Calculated properties

Al1 As4 In6 N3 [R3m] / mBEEF / average volume per atom 17 A^3/atom
I6 Mn1 Na2 Sn1 [R3] / GGA-PBEsol / average volume per atom 36 A^3/atom
H2 S1 Sr2 [P-3m1] / r2SCAN meta-GGA / average volume per atom 21 A^3/atom
Au3 Ca1 Mg2 [P4/mmm] / r²SCAN+SOC / average volume per atom 19 A^3/atom
O1 S2 Sm2 [P2_1/c] / r2SCAN meta-GGA / average volume per atom 21 A^3/atom
Mn1 S6 Sb2 Tl2 [C2/m] / r²SCAN+rVV10 / average volume per atom 25 A^3/atom
TiZr2C2 [Immm], +3% biaxial strain in the (001) plane / HSE06 hybrid DFT / average volume per atom 15 A^3/atom
Ag1 Co3 Ni1 [Cm] / GGA-PBEsol / average volume per atom 12 A^3/atom
wurtz-stannite Cu2HgSiSe4 / r2SCAN meta-GGA / average volume per atom 23 A^3/atom
Cs1 Cu1 Si2 [P4_2/mmc] / r2SCAN meta-GGA / average volume per atom 48 A^3/atom
Rb2TlAlF6 [Fm-3m] / r2SCAN meta-GGA / average volume per atom 18 A^3/atom
Cu1 S2 Sm1 [P3m1] / HSE06 hybrid DFT / average volume per atom 22 A^3/atom; vs observed: Cu1 S2 Sm1 (P21/c): volume = 19.29 Å³/atom (diffraction)
sulvanite-type Cu3VTe4 [P-43m] / r²SCAN+rVV10 / average volume per atom 25 A^3/atom
Ge1 Pd4 Si1 [Imma] / BEEF-vdW / average volume per atom 16 A^3/atom
Po1 Zn1 [F-43m] / PET-MAD-S 1.6 (machine-learned potential) / average volume per atom 32 A^3/atom; vs observed: volume = 31.39 Å³/atom (diffraction)
Ca4Ag3AuP4 [Imm2] / GGA-PBEsol / average volume per atom 20 A^3/atom
B1 La3 N3 [P4/mmm] / r2SCAN meta-GGA / average volume per atom 16 A^3/atom
RuFeRhGa [F-43m] / GGA-PBEsol / average volume per atom 13 A^3/atom
F6 Mg1 O2 V2 [C2] / r²SCAN+U / average volume per atom 13 A^3/atom
pyrochlore Gd2Hf2O7 / r2SCAN meta-GGA / average volume per atom 13 A^3/atom
B1 Co16 P8 Si7 [P1] / r2SCAN meta-GGA / average volume per atom 11 A^3/atom
Rh1 Si1 Y1 [Pnma] / r2SCAN meta-GGA / average volume per atom 18 A^3/atom
Hf1 La2 Mg1 O6 [R3] / MACE-MPA-0 (machine-learned potential) / average volume per atom 13 A^3/atom
Sc3 Y4 [I4/mmm] / r2SCAN meta-GGA / average volume per atom 30 A^3/atom